DFT results

Ga₃Pd₂Li (P-3m1)
functional: a learned potential, quasi-harmonic to first order, on a structure that the potential relaxed and DFT didn't
mean linear thermal expansion at 300 K by a learned potential: 18.5 10⁻⁶/K
mean Grüneisen parameter at 300 K by a learned potential: 2.29
thermal pressure coefficient at 300 K by a learned potential: 6.20 MPa/K
thermal expansion along a at 300 K by a learned potential: 17.9 10⁻⁶/K
thermal expansion along b at 300 K by a learned potential: 17.9 10⁻⁶/K
thermal expansion along c at 300 K by a learned potential: 19.8 10⁻⁶/K

Ni₃MgCa₂N₃ (C2/c)
functional: a learned potential, quasi-harmonic to first order, on a structure that the potential relaxed and DFT didn't
mean linear thermal expansion at 300 K by a learned potential: 9.4 10⁻⁶/K
mean linear thermal expansion from 300 to 1000 K by a learned potential: 10.8 10⁻⁶/K
mean Grüneisen parameter at 300 K by a learned potential: 1.18
thermal pressure coefficient at 300 K by a learned potential: 2.84 MPa/K

PdNa₆I₈ (Fm-3m)
functional: a learned potential, quasi-harmonic to first order, on a structure that the potential relaxed and DFT didn't
mean linear thermal expansion at 300 K by a learned potential: 33.5 10⁻⁶/K
mean Grüneisen parameter at 300 K by a learned potential: 1.35
thermal pressure coefficient at 300 K by a learned potential: 1.61 MPa/K
thermal expansion along a at 300 K by a learned potential: 33.5 10⁻⁶/K
thermal expansion along b at 300 K by a learned potential: 33.5 10⁻⁶/K
thermal expansion along c at 300 K by a learned potential: 33.5 10⁻⁶/K

BiHg₆Pd₂Pr (I4/mmm)
functional: a learned potential, quasi-harmonic to first order, on a structure that the potential relaxed and DFT didn't
mean linear thermal expansion at 300 K by a learned potential: 16.9 10⁻⁶/K
mean Grüneisen parameter at 300 K by a learned potential: 2.18
thermal pressure coefficient at 300 K by a learned potential: 3.87 MPa/K
thermal expansion along a at 300 K by a learned potential: 10.2 10⁻⁶/K
thermal expansion along b at 300 K by a learned potential: 10.2 10⁻⁶/K
thermal expansion along c at 300 K by a learned potential: 30.4 10⁻⁶/K

Pb₃Na (Pm-3m)
functional: PET-OMAD, quasi-harmonic to first order (on a structure that the potential relaxed and DFT didn't)
mean linear thermal expansion at 300 K by a learned potential: 31.7 10⁻⁶/K
mean Grüneisen parameter at 300 K by a learned potential: 2.20
thermal expansion along a at 300 K by a learned potential: 31.7 10⁻⁶/K
thermal expansion along b at 300 K by a learned potential: 31.7 10⁻⁶/K
thermal expansion along c at 300 K by a learned potential: 31.7 10⁻⁶/K

Cs₂S (caesium sulfide) (Fm-3m)
functional: a learned potential, quasi-harmonic to first order, on a structure that the potential relaxed and DFT didn't
mean linear thermal expansion at 300 K by a learned potential: 26.9 10⁻⁶/K
mean Grüneisen parameter at 300 K by a learned potential: 1.45
thermal pressure coefficient at 300 K by a learned potential: 1.35 MPa/K
thermal expansion along a at 300 K by a learned potential: 26.9 10⁻⁶/K
thermal expansion along b at 300 K by a learned potential: 26.9 10⁻⁶/K
thermal expansion along c at 300 K by a learned potential: 26.9 10⁻⁶/K

orthorhombic neodymium orthoborate
functional: a learned potential, quasi-harmonic to first order, on a structure that the potential relaxed and DFT didn't
mean linear thermal expansion at 300 K by a learned potential: 11.4 10⁻⁶/K
mean Grüneisen parameter at 300 K by a learned potential: 1.70
thermal pressure coefficient at 300 K by a learned potential: 4.05 MPa/K
thermal expansion along a at 300 K by a learned potential: 9.1 10⁻⁶/K
thermal expansion along b at 300 K by a learned potential: 6.9 10⁻⁶/K
thermal expansion along c at 300 K by a learned potential: 18.2 10⁻⁶/K

anti-Th3P4-type Bi₃La₄
functional: a learned potential, quasi-harmonic to first order, on a structure that the potential relaxed and DFT didn't
mean linear thermal expansion at 300 K by a learned potential: 11.1 10⁻⁶/K
mean linear thermal expansion from 300 to 1000 K by a learned potential: 11.2 10⁻⁶/K
mean Grüneisen parameter at 300 K by a learned potential: 1.57
thermal pressure coefficient at 300 K by a learned potential: 1.92 MPa/K
thermal expansion along a at 300 K by a learned potential: 11.1 10⁻⁶/K
thermal expansion along b at 300 K by a learned potential: 11.1 10⁻⁶/K

Cu3Sn (Pmmn)
functional: a learned potential, quasi-harmonic to first order, on a structure that the potential relaxed and DFT didn't
mean linear thermal expansion at 300 K by a learned potential: 18.2 10⁻⁶/K
mean Grüneisen parameter at 300 K by a learned potential: 2.34
thermal pressure coefficient at 300 K by a learned potential: 6.65 MPa/K
thermal expansion along a at 300 K by a learned potential: 16.3 10⁻⁶/K
thermal expansion along b at 300 K by a learned potential: 22.0 10⁻⁶/K
thermal expansion along c at 300 K by a learned potential: 16.3 10⁻⁶/K
experimental value: linear thermal expansion coefficient = 19 10⁻⁶/K (polycrystal, 293 K, push-rod dilatometry from -50 to 200 C), linear thermal expansion coefficient = 19 10⁻⁶/K (orthorhombic Cu3Ti type)

LuNi2In (Fm-3m)
functional: a learned potential, quasi-harmonic to first order, on a structure that the potential relaxed and DFT didn't
mean linear thermal expansion at 300 K by a learned potential: 13.6 10⁻⁶/K
mean linear thermal expansion from 300 to 1000 K by a learned potential: 14.0 10⁻⁶/K
mean Grüneisen parameter at 300 K by a learned potential: 1.92
thermal pressure coefficient at 300 K by a learned potential: 4.76 MPa/K
thermal expansion along a at 300 K by a learned potential: 13.6 10⁻⁶/K
thermal expansion along b at 300 K by a learned potential: 13.6 10⁻⁶/K

Bi₂Rh₂Dy₂Li (P-4m2)
functional: a learned potential, quasi-harmonic to first order, on a structure that the potential relaxed and DFT didn't
mean linear thermal expansion at 300 K by a learned potential: 13.2 10⁻⁶/K
mean linear thermal expansion from 300 to 1000 K by a learned potential: 13.5 10⁻⁶/K
mean Grüneisen parameter at 300 K by a learned potential: 1.99
thermal pressure coefficient at 300 K by a learned potential: 3.76 MPa/K
thermal expansion along a at 300 K by a learned potential: 12.8 10⁻⁶/K
thermal expansion along b at 300 K by a learned potential: 12.8 10⁻⁶/K

RhAs3 (Im-3)
functional: a learned potential, quasi-harmonic to first order, on a structure that the potential relaxed and DFT didn't
mean linear thermal expansion at 300 K by a learned potential: 5.9 10⁻⁶/K
mean linear thermal expansion from 300 to 1000 K by a learned potential: 6.4 10⁻⁶/K
mean Grüneisen parameter at 300 K by a learned potential: 1.19
thermal pressure coefficient at 300 K by a learned potential: 2.40 MPa/K
thermal expansion along a at 300 K by a learned potential: 5.9 10⁻⁶/K
thermal expansion along b at 300 K by a learned potential: 5.9 10⁻⁶/K

rock-salt rubidium bromide
functional: a learned potential, quasi-harmonic to first order, on a structure that the potential relaxed and DFT didn't
mean linear thermal expansion at 300 K by a learned potential: 31.6 10⁻⁶/K
mean Grüneisen parameter at 300 K by a learned potential: 1.47
thermal pressure coefficient at 300 K by a learned potential: 1.51 MPa/K
thermal expansion along a at 300 K by a learned potential: 31.6 10⁻⁶/K
thermal expansion along b at 300 K by a learned potential: 31.6 10⁻⁶/K
thermal expansion along c at 300 K by a learned potential: 31.6 10⁻⁶/K
experimental value: linear thermal expansion coefficient = 37.5 10⁻⁶/K (295 K), Grüneisen parameter = 1.537 (rock salt, single crystal, 295 K), linear thermal expansion coefficient = 38 10⁻⁶/K (NaCl type), linear thermal expansion coefficient = 37.7 10⁻⁶/K (300 K)

SrCu2 (P6/mmm)
functional: PET-OMAD, quasi-harmonic to first order, on a structure that the potential relaxed and DFT didn't
mean linear thermal expansion at 300 K by a learned potential: 20.5 10⁻⁶/K
thermal expansion along a at 300 K by a learned potential: 16.1 10⁻⁶/K
thermal expansion along b at 300 K by a learned potential: 16.1 10⁻⁶/K
thermal expansion along c at 300 K by a learned potential: 29.3 10⁻⁶/K

layered LCO
functional: a learned potential, quasi-harmonic to first order, on a structure that the potential relaxed and DFT didn't
mean linear thermal expansion at 300 K by a learned potential: 11.2 10⁻⁶/K
mean Grüneisen parameter at 300 K by a learned potential: 1.40
thermal pressure coefficient at 300 K by a learned potential: 5.09 MPa/K
thermal expansion along a at 300 K by a learned potential: 8.0 10⁻⁶/K
thermal expansion along b at 300 K by a learned potential: 8.0 10⁻⁶/K
thermal expansion along c at 300 K by a learned potential: 17.6 10⁻⁶/K
experimental value: linear thermal expansion coefficient = 13 10⁻⁶/K (polycrystal, 95% dense, 323 to 673 K, dilatometry)

MnMo2O7 (R-3)
functional: PET-OMat, quasi-harmonic to first order (on a structure that the potential relaxed and DFT didn't)
mean linear thermal expansion at 300 K by a learned potential: 14.2 10⁻⁶/K
mean Grüneisen parameter at 300 K by a learned potential: 0.34
thermal expansion along a at 300 K by a learned potential: 31.4 10⁻⁶/K
thermal expansion along b at 300 K by a learned potential: 31.4 10⁻⁶/K
thermal expansion along c at 300 K by a learned potential: -20.4 10⁻⁶/K

Zr₂HfNaN₄ (Cmmm)
functional: a learned potential, quasi-harmonic to first order, on a structure that the potential relaxed and DFT didn't
mean linear thermal expansion at 300 K by a learned potential: 7.8 10⁻⁶/K
mean linear thermal expansion from 300 to 1000 K by a learned potential: 9.0 10⁻⁶/K
mean Grüneisen parameter at 300 K by a learned potential: 1.84
thermal pressure coefficient at 300 K by a learned potential: 4.95 MPa/K
thermal expansion along a at 300 K by a learned potential: 8.9 10⁻⁶/K
thermal expansion along b at 300 K by a learned potential: 7.6 10⁻⁶/K

CaSnN2 (Pna21)
functional: a learned potential, quasi-harmonic to first order, on a structure that the potential relaxed and DFT didn't
mean linear thermal expansion at 300 K by a learned potential: 4.4 10⁻⁶/K
mean linear thermal expansion from 300 to 1000 K by a learned potential: 5.8 10⁻⁶/K
mean Grüneisen parameter at 300 K by a learned potential: 0.58
thermal pressure coefficient at 300 K by a learned potential: 1.13 MPa/K
thermal expansion along a at 300 K by a learned potential: -0.6 10⁻⁶/K
thermal expansion along b at 300 K by a learned potential: 7.1 10⁻⁶/K

OsY₃ (Pnma)
functional: a learned potential, quasi-harmonic to first order, on a structure that the potential relaxed and DFT didn't
mean linear thermal expansion at 300 K by a learned potential: 8.5 10⁻⁶/K
mean linear thermal expansion from 300 to 1000 K by a learned potential: 8.7 10⁻⁶/K
mean Grüneisen parameter at 300 K by a learned potential: 1.17
thermal pressure coefficient at 300 K by a learned potential: 1.78 MPa/K
thermal expansion along a at 300 K by a learned potential: 10.9 10⁻⁶/K
thermal expansion along b at 300 K by a learned potential: 16.5 10⁻⁶/K

Ti₂HfO₃ (P-62m)
functional: PET-OMAD, quasi-harmonic to first order (on a structure that the potential relaxed and DFT didn't)
mean linear thermal expansion at 300 K by a learned potential: 7.1 10⁻⁶/K
mean linear thermal expansion from 300 to 1000 K by a learned potential: 8.7 10⁻⁶/K
mean Grüneisen parameter at 300 K by a learned potential: 1.43
thermal expansion along a at 300 K by a learned potential: 4.0 10⁻⁶/K
thermal expansion along b at 300 K by a learned potential: 4.0 10⁻⁶/K
thermal expansion along c at 300 K by a learned potential: 13.4 10⁻⁶/K

Rh₃RuAs₁₂ (R-3)
functional: a learned potential, quasi-harmonic to first order, on a structure that the potential relaxed and DFT didn't
mean linear thermal expansion at 300 K by a learned potential: 6.4 10⁻⁶/K
mean linear thermal expansion from 300 to 1000 K by a learned potential: 6.9 10⁻⁶/K
mean Grüneisen parameter at 300 K by a learned potential: 1.30
thermal pressure coefficient at 300 K by a learned potential: 2.62 MPa/K
thermal expansion along a at 300 K by a learned potential: 6.5 10⁻⁶/K
thermal expansion along b at 300 K by a learned potential: 6.5 10⁻⁶/K

LaLi₂Se₂I (P-3m1)
functional: a learned potential, quasi-harmonic to first order, on a structure that the potential relaxed and DFT didn't
mean linear thermal expansion at 300 K by a learned potential: 29.9 10⁻⁶/K
mean Grüneisen parameter at 300 K by a learned potential: 1.97
thermal pressure coefficient at 300 K by a learned potential: 3.04 MPa/K
thermal expansion along a at 300 K by a learned potential: 25.9 10⁻⁶/K
thermal expansion along b at 300 K by a learned potential: 25.9 10⁻⁶/K
thermal expansion along c at 300 K by a learned potential: 37.8 10⁻⁶/K

MoLi₄O₅ (P-1)
functional: a learned potential, quasi-harmonic to first order, on a structure that the potential relaxed and DFT didn't
mean linear thermal expansion at 300 K by a learned potential: 23.7 10⁻⁶/K
mean Grüneisen parameter at 300 K by a learned potential: 1.63
thermal pressure coefficient at 300 K by a learned potential: 5.68 MPa/K

Rh₆MgCa₄Sb₆ (Im-3m)
functional: a learned potential, quasi-harmonic to first order, on a structure that the potential relaxed and DFT didn't
mean linear thermal expansion at 300 K by a learned potential: 11.3 10⁻⁶/K
mean linear thermal expansion from 300 to 1000 K by a learned potential: 11.7 10⁻⁶/K
mean Grüneisen parameter at 300 K by a learned potential: 1.61
thermal pressure coefficient at 300 K by a learned potential: 3.09 MPa/K
thermal expansion along a at 300 K by a learned potential: 11.3 10⁻⁶/K
thermal expansion along b at 300 K by a learned potential: 11.3 10⁻⁶/K

ZrTe (P-6m2)
functional: PET-OMAD, quasi-harmonic to first order (on a structure that the potential relaxed and DFT didn't)
mean linear thermal expansion at 300 K by a learned potential: 9.3 10⁻⁶/K
mean Grüneisen parameter at 300 K by a learned potential: 1.57
thermal expansion along a at 300 K by a learned potential: 9.1 10⁻⁶/K
thermal expansion along b at 300 K by a learned potential: 9.1 10⁻⁶/K
thermal expansion along c at 300 K by a learned potential: 9.6 10⁻⁶/K

Ga₃Zr₅H (P6₃/mcm)
functional: a learned potential, quasi-harmonic to first order, on a structure that the potential relaxed and DFT didn't
mean linear thermal expansion at 300 K by a learned potential: 10.7 10⁻⁶/K
mean linear thermal expansion from 300 to 1000 K by a learned potential: 11.8 10⁻⁶/K
mean Grüneisen parameter at 300 K by a learned potential: 1.75
thermal pressure coefficient at 300 K by a learned potential: 3.69 MPa/K
thermal expansion along a at 300 K by a learned potential: 8.8 10⁻⁶/K
thermal expansion along b at 300 K by a learned potential: 8.8 10⁻⁶/K

Li2Ti3CuBi3 (P63/mcm)
functional: a learned potential, quasi-harmonic to first order, on a structure that the potential relaxed and DFT didn't
mean linear thermal expansion at 300 K by a learned potential: 15.4 10⁻⁶/K
mean Grüneisen parameter at 300 K by a learned potential: 1.63
thermal pressure coefficient at 300 K by a learned potential: 3.29 MPa/K
thermal expansion along a at 300 K by a learned potential: 13.7 10⁻⁶/K
thermal expansion along b at 300 K by a learned potential: 13.7 10⁻⁶/K
thermal expansion along c at 300 K by a learned potential: 18.8 10⁻⁶/K

CrYbN₂ (R-3m)
functional: PET-OMat, quasi-harmonic to first order (on a structure that the potential relaxed and DFT didn't)
mean linear thermal expansion at 300 K by a learned potential: 6.4 10⁻⁶/K
mean linear thermal expansion from 300 to 1000 K by a learned potential: 7.5 10⁻⁶/K
mean Grüneisen parameter at 300 K by a learned potential: 1.34
thermal expansion along a at 300 K by a learned potential: 5.4 10⁻⁶/K
thermal expansion along b at 300 K by a learned potential: 5.4 10⁻⁶/K
thermal expansion along c at 300 K by a learned potential: 8.6 10⁻⁶/K

Nb₃Te₄ (P6₃/m)
functional: a learned potential, quasi-harmonic to first order, on a structure that the potential relaxed and DFT didn't
mean linear thermal expansion at 300 K by a learned potential: 9.4 10⁻⁶/K
mean linear thermal expansion from 300 to 1000 K by a learned potential: 9.7 10⁻⁶/K
mean Grüneisen parameter at 300 K by a learned potential: 1.23
thermal pressure coefficient at 300 K by a learned potential: 1.90 MPa/K
thermal expansion along a at 300 K by a learned potential: 8.3 10⁻⁶/K
thermal expansion along b at 300 K by a learned potential: 8.3 10⁻⁶/K

La₄As₃ (I-43d)
functional: a learned potential, quasi-harmonic to first order, on a structure that the potential relaxed and DFT didn't
mean linear thermal expansion at 300 K by a learned potential: 11.5 10⁻⁶/K
mean linear thermal expansion from 300 to 1000 K by a learned potential: 11.8 10⁻⁶/K
mean Grüneisen parameter at 300 K by a learned potential: 1.64
thermal pressure coefficient at 300 K by a learned potential: 2.42 MPa/K
thermal expansion along a at 300 K by a learned potential: 11.5 10⁻⁶/K
thermal expansion along b at 300 K by a learned potential: 11.5 10⁻⁶/K

PbIn₃Pd₂ (Pmma)
functional: a learned potential, quasi-harmonic to first order, on a structure that the potential relaxed and DFT didn't
mean linear thermal expansion at 300 K by a learned potential: 14.7 10⁻⁶/K
mean linear thermal expansion from 300 to 1000 K by a learned potential: 15.0 10⁻⁶/K
mean Grüneisen parameter at 300 K by a learned potential: 1.95
thermal pressure coefficient at 300 K by a learned potential: 3.57 MPa/K
thermal expansion along a at 300 K by a learned potential: 15.0 10⁻⁶/K
thermal expansion along b at 300 K by a learned potential: 14.5 10⁻⁶/K

AlZn₂Cu₂Li (P-3m1)
functional: PET-OMAD, quasi-harmonic to first order, on a structure that the potential relaxed and DFT didn't
mean linear thermal expansion at 300 K by a learned potential: 22.8 10⁻⁶/K
thermal expansion along a at 300 K by a learned potential: 21.4 10⁻⁶/K
thermal expansion along b at 300 K by a learned potential: 21.4 10⁻⁶/K
thermal expansion along c at 300 K by a learned potential: 25.5 10⁻⁶/K